Computed values

La6Ir3Ga [P2_1/m] was studied in r²SCAN, where its free-carrier plasma frequency equals 1.53 eV, its vF,rms equals 2.17 ×10⁵ m/s, its bulk resistivity × electron mean free path equals 50.1 ×10⁻¹⁶ Ω m², its smallest intraband plasma frequency equals 1.32 eV, its maximum Drude plasma frequency equals 1.87 eV and its resistivity–mean free path product along the best axis equals 34.6 ×10⁻¹⁶ Ω m².
Within r2SCAN+U shifted to the HSE06 gap, RbU2O5F [P4/mmm] is found to have an energy at which direct absorption first reaches 1 per micrometre of 4.85 eV, a theoretical E_onset − Eg of 1.07 eV, an energy at which direct absorption first reaches 10 per micrometre of 4.98 eV, a coefficient of direct absorption for 589 nm light of 0.00 per μm and a theoretical maximum power conversion efficiency of a 0.5 μm thick solar cell from direct absorption of 0.0 %.
Within r2SCAN+rVV10, BN [F-43m] is found to have an enthalpy of formation of -1.39 eV per atom. When BN (F-43m) is measured, the formation enthalpy is -266.9 kJ/mol, or -1.383 eV/atom (powder, 298.15 K, fluorine bomb calorimetry).
Within HSE06, Al7P4Sb3 [R3] ((11-20) plane strained biaxially by -2%) is found to have a cell volume per atom of 23.2 Å^3/atom.
R-3m RbLuSe2(11-20) on R-3m NaHF2(11-20), fit 2 was studied in r2SCAN+rVV10, where its work of separation per unit area equals 0.792 J m⁻², its shortest interatomic distance across the interface equals 2.15 Å and its dipole potential step across the interface equals 0.643 eV.
Within r²SCAN, BaB4O7 [Pmn2_1] (remark: signs depend on the cell's orientation) is found to have a r13 of -0.73 pm/V, a r51 of -0.50 pm/V, a r33 of 0.44 pm/V, a r23 of -0.29 pm/V and a r42 of -0.26 pm/V.
Within r²SCAN, Pd2FeGa [I4/mmm] is found to have a net magnetic moment μ of 0.00 Bohr magnetons per atom.
Within r²SCAN, the (11-20) La6Co2Pd surface [P-31m] (10.4 Å slab) is found to have a work function of 2.57 eV.
zircon-type YAsO4 [I41/amd] was studied in rVV10, where its enthalpy of formation equals -2.50 eV per atom.
Within PET-OMat-S+D3(BJ) (machine-learned potential), COSe [R3m] (in the COS lattice) is found to have a minimum optical phonon frequency ω_min at the Γ point (imaginary modes negative) of 113.9 cm⁻¹.
an indium phosphide channel with an a-SiZrO4 dielectric was studied in r2SCAN with hybrid band edges (remark: a learned potential made the glass; this method failed its lab check), where its CBM of the insulator relative to the semiconductor equals 2.894 eV and its VBM of the semiconductor relative to the insulator equals 3.085 eV.
Within r2SCAN+U, hexagonal K2CrF6 is found to have a principal EFG component Vzz at the Cr site of 11.2 ×10²¹ V/m², a ηQ(Cr) of 0.00, an abs(CQ) for Cr of 40.7 MHz and a highest pure quadrupole resonance frequency of chromium of 20.4 MHz.
Ta3Ru4 [P-1] (no spin) was studied in r²SCAN, where its cell volume per atom equals 15.4 Å^3/atom.
Within TASK, AuAlGeSe4 [I-4] is found to have a harmonic mean of the directional hole effective masses of 1.377 m_0.
Within r²SCAN, CsKZn2P2 [P-3m1] is found to have an isotropic average of the lattice thermal conductivity tensor at 300 K of 3.600 W m⁻¹ K⁻¹, a lattice contribution to the thermal conductivity normal to the c axis at 300 K of 4.861 W m⁻¹ K⁻¹, a lattice thermal conductivity κL along c at 300 K of 1.079 W m⁻¹ K⁻¹ and an isotopically pure lattice thermal conductivity κ_pure at 300 K, averaged over x, y and z of 3.720 W m⁻¹ K⁻¹.
Within r2SCAN+U, Na2NiMn2O6 [C2/m] is found to have an enthalpy of formation of -1.86 eV per atom.
Within r²SCAN, SrMg2ZnIn4 [R-3m] is found to have a free-carrier plasma frequency of 4.38 eV, a vF,rms of 7.70 ×10⁵ m/s, a bulk resistivity × electron mean free path of 21.2 ×10⁻¹⁶ Ω m², a smallest intraband plasma frequency of 3.34 eV, a maximum Drude plasma frequency of 4.82 eV and a resistivity–mean free path product along the best axis of 18.2 ×10⁻¹⁶ Ω m².
Within r²SCAN, Ba4ZnTiTa2O12 [P4/mmm] is found to have a shear modulus μ of 91.3 GPa, a Young's modulus (Y) of 231 GPa, a Poisson coefficient of 0.26, a density of 7.51 g/cc, a bulk modulus (K) of 163 GPa and a universal anisotropy of 0.17.
Within r²SCAN, Ag3GaAl4 [Pmn2_1] is found to have an imaginary dielectric function ε2 (interband only) at 3 eV of 11 and an imaginary dielectric function ε2 (interband only) at 5 eV of 2.7.
Within r²SCAN, Ti4CN2 [Cmcm] is found to have an enthalpy of formation of -1.43 eV per atom.
Within r²SCAN, La3GaO6 [Cmc2_1] is found to have a shear modulus μ of 47.1 GPa, a Young's modulus (Y) of 125 GPa, a Poisson coefficient of 0.33, a density of 6.12 g/cc, a bulk modulus (K) of 123 GPa and a universal anisotropy of 0.26.
Within r2SCAN+rVV10 and r2SCAN, AuIn5Te8 [C2] is found to have a largest longitudinal component of the piezoelectric stress tensor in any direction of 0.20 C/m², a max. longitudinal piezo coefficient d of 4.8 pC/N, a maximum shear piezoelectric coefficient d of 8.9 pC/N, a hydrostatic piezoelectric strain coefficient (magnitude) of 0.3 pC/N, a largest longitudinal piezoelectric voltage constant of 39.1 mV m/N and a largest electromechanical coupling k_t² of 0.6 %.
Within r²SCAN, Mg2Hg4SSe5 [P3m1] is found to have a reflectance at 589 nm of 24.27 %, an index of refraction at 589 nm of 2.835, an optical constant k at λ = 589 nm of 0.515, an index of refraction at 193 nm of 2.361 and an optical constant k at λ = 193 nm of 1.708.
Within r2SCAN+rVV10, CrRhTe4 [P2/m] is found to have a stiffness matrix element C44 of 19.2 GPa, a stiffness matrix element C55 of 17.8 GPa, a stiffness matrix element C66 of 16.3 GPa, a stiffness matrix element C15 of 0.0 GPa, a stiffness matrix element C25 of 8.3 GPa and a stiffness matrix element C35 of -10.1 GPa.